Calculated properties

When a randomly mixed alloy of Sr₁.₂₅Ca₀.₇₅SiO₄ (P2₁/c) is calculated with HSE06, the calculated band gap is 6.35 eV. When NaCa2Zn2Ga9 (Immm) is calculated with r2SCAN, the calculated band gap is 0.00 eV. When KCrTe₂ (Fd-3m) is calculated with HSE06, the calculated band gap is 0.48 eV. When MgMn₄Cr₂O₁₂ (C2) is calculated with HSE06, the calculated band gap is 2.75 eV. When TiNb₂CrN₄ (R3m) is calculated with r2SCAN, the calculated band gap is 0.00 eV. We ran PBEsol on La₂Pd₂Au₃ (C2/m) (-0.75% biaxial strain in the (010) plane) and found that its calculated band gap is 0.00 eV. We ran PBEsol on Au₅Ag (P-6m2) and found that its calculated band gap is 0.00 eV. We ran HSE06 on a randomly mixed alloy of In₀.₈₆₇Sc₀.₁₃₃N (P6₃mc) and found that its calculated band gap is 1.32 eV. We ran HSE06 on CO₂ (P4₂/mnm) and found that its calculated band gap is 8.43 eV. We ran r2SCAN on ReRu₂Al₃Ge₂ (P-4n2) and found that its calculated band gap is 0.00 eV. We ran r2SCAN on Ba₂V₂Te₂O₁₁ (P2₁/m) and found that its calculated band gap is 3.55 eV. When TaZrMo₄ (F-43m) (on the lattice of HfZrMo4) is calculated with r2SCAN, the calculated band gap is 0.00 eV. We ran r2SCAN on Mg₂SnO₄ (Pbam) and found that its calculated band gap is 3.74 eV. We ran HSE06 on RbTl3Mn2Cl9 (P-3m1) and found that its calculated band gap is 0.00 eV. In experiments on RbIO3 (R3m), the optical gap is 4.0 eV (at an unstated temperature). When RbIO₃ (R3c) is calculated with PBEsol (remark: doubtful: it relaxed to a cell whose proportions differ from the given one's by over 8%), the calculated band gap is 2.46 eV. We ran HISS on Ti₃W₂Si₂C₇ (R3m) and found that its calculated band gap is 0.00 eV. When KSrVF₆ (P-31c) is calculated with HSE06, the calculated band gap is 3.76 eV. We ran HISS on Ga₂AlAs₃ (Cmc2₁) and found that its calculated band gap is 2.11 eV. When a (11-20) film of Hf4Sb2AsP (about 8 Å thick, with Bi for the outermost P) is calculated with HSE06, the calculated band gap is 0.00 eV. When triclinic Rb2Cr2O7 (P-1) is calculated with r2SCAN, the calculated band gap is 3.05 eV. We ran r2SCAN on TlGeSbI₆ (P312) and found that its calculated band gap is 1.76 eV. Experimentally, Ga2AsP (alloy, F-43m) has a band gap of 2.0 eV (300 K). When CuAu-ordered Ga₂AsP (P-4m2) is calculated with HSE06, the calculated band gap is 1.90 eV. When Mn2O3 (ζ, perovskite, P-1) is measured, the band gap is 0.45 eV (direct). When Mn₂O₃ (R-3) is calculated with HSE06, the calculated band gap is 2.33 eV. When Cd₂As₃At (C2/c) is calculated with r2SCAN+rVV10, the calculated band gap is 0.93 eV. We ran HSE06 on RaSnF₆ (R-3) and found that its calculated band gap is 7.51 eV. When unstrained W (Im-3m) is measured, the band gap is 0 eV (a metal, no gap). When W (Fd-3m) (+2.25% biaxial strain in the (001) plane, other dimensions held) is calculated with MN12-SX, the calculated band gap is 0.00 eV. We ran WC on Zn₃S₂Se (P6₃mc) and found that its calculated band gap is 1.75 eV. We ran r2SCAN on V₂RuIr₅ (Amm2) and found that its calculated band gap is 0.00 eV. We ran B3PW91 on PtS₂Cl₆ (P-1) (at 2 GPa) and found that its calculated band gap is 3.36 eV. We ran HSE06 on K₂Mg₃SiP₄ (C222) and found that its calculated band gap is 1.96 eV. When Y₂MgPdO₆ (R-3) is calculated with HSE06, the calculated band gap is 3.70 eV. When Na2Ag2Cl3Br (P4/mmm) is calculated with HSE06, the calculated band gap is 2.47 eV.